Compound	Space group	Functional	Result	observed
Ti3Ni2Pd3	Immm, no. 71	r²SCAN	hull distance 61 meV per atom; cohesive energy (E_coh) 4.95 eV atom⁻¹; D(E_F) 0.71 per eV per atom; γ_bare 13.44 mJ/(mol K²); density ρ 8.56 g/cm3	-
CaRh2IrC	P4/mmm, no. 123	r²SCAN	hull distance 84 meV per atom; cohesive energy (E_coh) 5.76 eV atom⁻¹; D(E_F) 0.68 per eV per atom; γ_bare 8.05 mJ/(mol K²); density ρ 10.51 g/cm3; E_form (SOC) -0.209 eV atom⁻¹	-
HfMo3Mn8	P3m1, no. 156	r²SCAN	hull distance 73 meV per atom; cohesive energy (E_coh) 4.07 eV atom⁻¹; D(E_F) 0.69 per eV per atom; γ_bare 19.4 mJ/(mol K²); density ρ 8.83 g/cm3; E_form (SOC) 0.023 eV atom⁻¹	-
Zr2TiGe2	P4/mbm, no. 127	r²SCAN	hull distance 30 meV per atom; cohesive energy (E_coh) 5.62 eV atom⁻¹; D(E_F) 0.32 per eV per atom; γ_bare 3.75 mJ/(mol K²); density ρ 6.73 g/cm3	-
U3TiSb5	P6_3/mcm, no. 193	r²SCAN+rVV10	hull distance 0.0 meV per atom; cohesive energy (E_coh) 4.78 eV atom⁻¹; D(E_F) 0.66 per eV per atom; γ_bare 13.95 mJ/(mol K²); density ρ 10.04 g/cm3; E_form (SOC) -0.672 eV atom⁻¹	-
Mg3Cu7Si4	C2/m, no. 12	r²SCAN	hull distance 79 meV per atom; cohesive energy (E_coh) 3.75 eV atom⁻¹; D(E_F) 0.26 per eV per atom; γ_bare 8.5 mJ/(mol K²); density ρ 5.27 g/cm3	-
ScZrNi4In2	P-6m2	r²SCAN	hull distance 41 meV per atom; cohesive energy (E_coh) 4.56 eV atom⁻¹; D(E_F) 0.75 per eV per atom; γ_bare 14.16 mJ/(mol K²); density ρ 7.86 g/cm3	-
V2Fe	P-3m1, no. 164	r²SCAN	hull distance 24 meV per atom; cohesive energy (E_coh) 4.74 eV atom⁻¹; D(E_F) 0.68 per eV per atom; γ_bare 4.83 mJ/(mol K²); density ρ 6.85 g/cm3	-
La3In4Al2	C2/m, no. 12	r²SCAN	hull distance 28 meV per atom; cohesive energy (E_coh) 3.77 eV atom⁻¹; D(E_F) 0.47 per eV per atom; γ_bare 9.90 mJ/(mol K²); density ρ 6.35 g/cm3	-
CaPd2P2	P4/mmm	r²SCAN	hull distance 39 meV per atom; cohesive energy (E_coh) 4.30 eV atom⁻¹; D(E_F) 0.32 per eV per atom; γ_bare 3.75 mJ/(mol K²); density ρ 6.20 g/cm3	CaPd2P2 (I4/mmm): Sommerfeld coefficient = 6.2 mJ/(mol K²) (by low-temperature heat capacity, on a single crystal)
Ni2Pd2Zn3	R-3m, no. 166	r²SCAN	hull distance 103 meV per atom; cohesive energy (E_coh) 3.44 eV atom⁻¹; D(E_F) 0.49 per eV per atom; γ_bare 8.12 mJ/(mol K²); density ρ 9.74 g/cm3	-
VMnAs	Pnma, no. 62	r²SCAN	hull distance 66 meV per atom; cohesive energy (E_coh) 4.02 eV atom⁻¹; D(E_F) 0.34 per eV per atom; γ_bare 2.40 mJ/(mol K²); density ρ 6.83 g/cm3	-
RhPt3Cu	P2_1/m, no. 11	r²SCAN	hull distance 89 meV per atom; cohesive energy (E_coh) 5.30 eV atom⁻¹; D(E_F) 1.23 per eV per atom; γ_bare 14.45 mJ/(mol K²); density ρ 17.33 g/cm3; E_form (SOC) -0.023 eV atom⁻¹	-
CrFe6Ge	P4/mmm, no. 123	r²SCAN	hull distance 116 meV per atom; cohesive energy (E_coh) 4.35 eV atom⁻¹; D(E_F) 0.91 per eV per atom; γ_bare 17.12 mJ/(mol K²); density ρ 7.97 g/cm3	-
CaMgCu2Ge2	P-3m1, no. 164	r²SCAN	hull distance 37 meV per atom; cohesive energy (E_coh) 3.59 eV atom⁻¹; D(E_F) 0.33 per eV per atom; γ_bare 4.68 mJ/(mol K²); density ρ 5.27 g/cm3	-
Ti4MoRh3	I4/mmm	r²SCAN	hull distance 0.0 meV per atom; cohesive energy (E_coh) 5.82 eV atom⁻¹; D(E_F) 0.55 per eV per atom; γ_bare 10.48 mJ/(mol K²); density ρ 8.34 g/cm3	-
Gd2YMg3RhIr2	Amm2	r²SCAN	hull distance 0.0 meV per atom; cohesive energy (E_coh) 4.78 eV atom⁻¹; D(E_F) 0.45 per eV per atom; γ_bare 9.54 mJ/(mol K²); density ρ 8.61 g/cm3; E_form (SOC) -0.652 eV atom⁻¹	-
Ir2VGa	I4/mmm, no. 139	r²SCAN	hull distance 8 meV per atom; cohesive energy (E_coh) 5.99 eV atom⁻¹; D(E_F) 0.56 per eV per atom; γ_bare 5.24 mJ/(mol K²); density ρ 15.14 g/cm3; E_form (SOC) -0.536 eV atom⁻¹	-
Ca3Ga2Sn2	Immm	r²SCAN	hull distance 10 meV per atom; cohesive energy (E_coh) 3.31 eV atom⁻¹; D(E_F) 0.25 per eV per atom; γ_bare 4.20 mJ/(mol K²); density ρ 4.32 g/cm3; E_form (SOC) -0.677 eV atom⁻¹	-
ordered V3Sn0.5Si0.5	Pm-3, no. 200	r²SCAN	hull distance 48 meV per atom; cohesive energy (E_coh) 4.77 eV atom⁻¹; D(E_F) 1.05 per eV per atom; γ_bare 9.96 mJ/(mol K²); density ρ 6.75 g/cm3; E_form (SOC) -0.280 eV atom⁻¹	-
BaZn3Al3	P2_1/m, no. 11	r²SCAN	hull distance 89 meV per atom; cohesive energy (E_coh) 2.62 eV atom⁻¹; D(E_F) 0.32 per eV per atom; γ_bare 5.25 mJ/(mol K²); density ρ 4.73 g/cm3	-
V6O7F5	Pm, no. 6	r²SCAN+U	hull distance 26 meV per atom; D(E_F) 0.27 per eV per atom; γ_bare 11.5 mJ/(mol K²); density ρ 4.40 g/cm3	-
La2CrB10	Pbam, no. 55	r²SCAN	hull distance 35 meV per atom; cohesive energy (E_coh) 6.19 eV atom⁻¹; D(E_F) 0.16 per eV per atom; γ_bare 5.1 mJ/(mol K²); density ρ 5.16 g/cm3	-
BaCoIn3	Pm-3m	r²SCAN	hull distance 176 meV per atom; cohesive energy (E_coh) 3.07 eV atom⁻¹; D(E_F) 0.28 per eV per atom; γ_bare 3.25 mJ/(mol K²); density ρ 6.95 g/cm3	-
LaNiAs	P-6m2, no. 187	r²SCAN	hull distance 52 meV per atom; cohesive energy (E_coh) 4.99 eV atom⁻¹; D(E_F) 0.32 per eV per atom; γ_bare 2.28 mJ/(mol K²); density ρ 7.34 g/cm3	-
Ca2PdAg3	Cm	r²SCAN	hull distance 33 meV per atom; cohesive energy (E_coh) 3.18 eV atom⁻¹; D(E_F) 0.34 per eV per atom; γ_bare 4.74 mJ/(mol K²); density ρ 6.36 g/cm3	-
Cs8Ir3O8	C2/m, no. 12	r²SCAN+rVV10	hull distance 96 meV per atom; cohesive energy (E_coh) 3.96 eV atom⁻¹; D(E_F) 0.50 per eV per atom; γ_bare 22.6 mJ/(mol K²); density ρ 5.77 g/cm3; E_form (SOC) -1.234 eV atom⁻¹	-
Mo3Cr3Ga2	R32	r²SCAN	hull distance 130 meV per atom; cohesive energy (E_coh) 4.13 eV atom⁻¹; D(E_F) 0.54 per eV per atom; γ_bare 10.08 mJ/(mol K²); density ρ 8.75 g/cm3	-
Sr2Pt3AuSn4	P-4m2	r²SCAN	hull distance 13 meV per atom; cohesive energy (E_coh) 4.50 eV atom⁻¹; D(E_F) 0.40 per eV per atom; γ_bare 9.4 mJ/(mol K²); density ρ 10.08 g/cm3; E_form (SOC) -0.772 eV atom⁻¹	-
TaFe4Pt	F-43m, no. 216	r²SCAN	hull distance 28 meV per atom; cohesive energy (E_coh) 5.59 eV atom⁻¹; D(E_F) 0.33 per eV per atom; γ_bare 4.62 mJ/(mol K²); density ρ 12.75 g/cm3; E_form (SOC) -0.202 eV atom⁻¹	-
Tl2CeSnTe4	P2/m, no. 10	r²SCAN+rVV10	hull distance 37 meV per atom; cohesive energy (E_coh) 3.56 eV atom⁻¹; D(E_F) 0.92 per eV per atom; γ_bare 17.28 mJ/(mol K²); density ρ 7.06 g/cm3; E_form (SOC) -0.708 eV atom⁻¹	-
Y3ScMg4	P4/mmm, no. 123	r²SCAN	hull distance 7 meV per atom; cohesive energy (E_coh) 2.99 eV atom⁻¹; D(E_F) 0.90 per eV per atom; γ_bare 16.96 mJ/(mol K²); density ρ 3.19 g/cm3	-